Computed values

crystal	symmetry	case	functional	remark	result	lab value
Pt3GaB	P2_1/m, No. 11	-	r2SCAN	-	average volume per atom 14.1 Å3/atom	-
Hf4ZrS9Te	P3m1, No. 156	+0.5% biaxial strain in the (0001) plane	r2SCAN+D3(BJ)	-	lattice constant a 3.675 Å; c lattice constant 29.78 Å; density 5.823 g/cc; average distance from each atom to its closest neighbor 2.566 Å; minimum first-shell coordination distance d_min of S 2.505 Å; longest S bond length in the first coordination shell 2.567 Å	-
BiAuO3	Pnma, No. 62	-	r2SCAN+rVV10	-	rms displacement of Bi along the a axis at 298 K 0.094 Å; RMS atomic displacement (Bi, b axis, 298 K) 0.079 Å; Bi c-axis RMS displacement at 298 K 0.082 Å; rms displacement of Au along the a axis at 298 K 0.090 Å; RMS atomic displacement (Au, b axis, 298 K) 0.068 Å; Au c-axis RMS displacement at 298 K 0.075 Å	-
Pt2RhS6	C2/m, No. 12	-	r2SCAN+rVV10	-	electron occupation of the 5d subshell per platinum atom 8.2; DOS-weighted average of E − E_F over occupied Pt 5d states -4.10 eV; electron occupation of the 4d subshell per rhodium atom 7.7; DOS-weighted average of E − E_F over occupied Rh 4d states -2.54 eV; electron occupation of the 3p subshell per sulfur atom 4.3; DOS-weighted average of E − E_F over occupied S 3p states -3.34 eV	-
La2SiO4(CN2)	P-1, No. 2	-	r2SCAN	-	single-crystal elastic constant C44 21.0 GPa; single-crystal elastic constant C55 38.8 GPa; single-crystal elastic constant C66 48.6 GPa; single-crystal elastic constant C14 19.7 GPa; single-crystal elastic constant C15 8.5 GPa; single-crystal elastic constant C16 10.7 GPa	-
HfZn3	Cmcm, No. 63	-	r2SCAN	-	shear modulus μ 41.4 GPa; Young's modulus 111 GPa; transverse contraction ratio 0.34; density 9.91 g/cc; incompressibility K 113 GPa; A^U 1.6	-
ZnFe3(P2O7)2	P2_1/c, No. 14	-	r2SCAN+U	-	calculated minimum vertical gap between the valence and conduction bands 2.59 eV	-
KTa4W8N16	P-3m1, No. 164	-	r2SCAN	-	average volume per atom 12.8 Å3/atom	-
Mg5In4Al	P4/mmm, No. 123	-	r2SCAN	-	absorptive part of the interband relative permittivity at 3 eV 5.8; absorptive part of the interband relative permittivity at 5 eV 0.87	-
amorphous Zr0.8Sm0.2O1.38N0.35 on 4H-SiC	-	-	r2SCAN with hybrid band edges	a learned potential made the glass; 4f levels left out	valence-edge offset (barrier for holes) 1.225 eV	-
C8H10MnN12	P-1, No. 2	-	HSE06	-	calculated minimum vertical gap between the valence and conduction bands 3.03 eV	-
LuBiC3N6	R3	-	HSE06	-	calculated bandgap energy 3.91 eV	-
Mg2Ag3Al	Cmcm, No. 63	-	r2SCAN	-	calculated bandgap energy 0.00 eV	-
SrAgSb2	Pnma	-	r2SCAN+rVV10	-	absorptive part of the interband relative permittivity at 3 eV 8.1; absorptive part of the interband relative permittivity at 5 eV 7.9	-
CoIr6Pt	C2/m, No. 12	-	r2SCAN + SOC	-	μ₀M_spin 0.26 T	-
In2Se3	C2/m, No. 12	-	r2SCAN+rVV10	-	calculated minimum vertical gap between the valence and conduction bands 0.59 eV	In2Se3 (phase not stated): smallest direct gap = 1.42 eV (direct)
Ti3VFe4	P4/mmm, No. 123	-	r2SCAN	-	V–Fe nearest-neighbor distance 2.54 Å; Ti–Fe nearest-neighbor distance 2.57 Å	-
BaIrO5	P-1, No. 2	-	r2SCAN	-	average volume per atom 13.8 Å3/atom	-
Fr2TeBr4Cl2	I4/mmm, No. 139	-	r2SCAN+rVV10	-	E_hull 3 meV per atom; density 5.04 g/cc; formation enthalpy with spin-orbit coupling -1.338 eV atom⁻¹	-
PF3	Ama2	-0.75% biaxial strain in the (100) plane	rev-vdW-DF2	-	average volume per atom 16.7 Å3/atom	-
Ga2O3	-	diffusion of gallium-site zirconium via gallium vacancies, β-phase, q=-2	r2SCAN	r2SCAN's barrier changed by -0.36 eV from the smaller supercell to the larger, so it may not be converged in the cell's size; this method missed its lab check	diffusion barrier along [0 1 0] 2.12 eV	-
Ba2Ir2GaSn3	Cm, No. 8	-	r2SCAN	-	average net Bader charge per Ba atom 1.24 e; average net Bader charge per Ir atom -1.44 e; average net Bader charge per Ga atom 0.18 e; average net Bader charge per Sn atom 0.07 e	-
SnGe4Se3Te2	I4mm, No. 107	-	MACE-MPA-0 (machine-learned potential)	-	lowest optical-branch frequency at the BZ center (negative for an imaginary mode) -79.42 1/cm	-
Mg4In5Bi2	P-1, No. 2	-	r2SCAN	-	average volume per atom 25.9 Å3/atom	-
C8H2Ag5N5O9	P-1, No. 2	-	r2SCAN+rVV10	-	single-crystal elastic constant C24 -25.6 GPa; single-crystal elastic constant C25 4.6 GPa; single-crystal elastic constant C26 3.5 GPa; single-crystal elastic constant C34 -34.6 GPa; single-crystal elastic constant C35 5.8 GPa; single-crystal elastic constant C36 2.7 GPa	-
cubic ZrRu(100) deposited on wurtzite-stannite Cu2MgSiSe4(010)	-	-	r2SCAN+rVV10	-	shortest interatomic distance across the interface 2.68 Å; interfacial dipole energy -0.398 eV	-
α-MgH2	P4_2/mnm, No. 136	-	r2SCAN	-	electron mass m* in the basal (ab) plane 0.52 m_0; conduction-band effective mass along c 0.50 m_0	-
Ag4ZnAl	Cmmm, No. 65	-	r2SCAN	-	average net Bader charge per Ag atom -0.40 e; average net Bader charge per Zn atom 0.34 e; average net Bader charge per Al atom 1.27 e	-
MoNi6Rh	Fmmm, No. 69	-	r2SCAN	-	net spin moment 0.00 μB/atom	-
GaAlAsP	R3m, No. 160	at 600 K	r2SCAN	-	percentage ratio of third-order to harmonic forces under classical thermal sampling 21; 100 × τ_4ph⁻¹/τ_total⁻¹ for heat-carrying modes 15; 100 × κ_C/(κ_P + κ_C) 0.00	-
TiRuV2N4	P3m1	-	BEEF-vdW	-	calculated bandgap energy 0.00 eV	-
Ta2O5	Pmmn, No. 59	-	DD-r2SCANH with spin-orbit coupling	-	calculated bandgap energy 4.68 eV	Ta2O5 (Amm2): band gap = 4.0 eV (powder, diffuse reflectance)